First-principles data

LDA run on spinel CdCr2S4 in Fd-3m, #227 finished: m_spin(Cr) = 2.49 μB [measured: ordered moment 3 μB (normal cubic spinel, single crystal, for Cr, 2 K, SQUID magnetometry)]
LDA run on spinel HgCr2Se4 finished: m_spin(Cr) = 2.70 μB [measured: ordered moment 3 μB (for Cr, 2 K, saturation magnetization per Cr ion)]
r²SCAN+D4 run on ZnCr2O4 in Fd-3m, #227 finished: m_spin(Cr) = 2.40 μB
r²SCAN+D4 run on Cr23C6 in Fm-3m finished: m_spin(Cr) = 2.21 μB
r²SCAN+D4 run on Sr3Cr2O8 in R-3m, #166 finished: m_spin(Cr) = 0.75 μB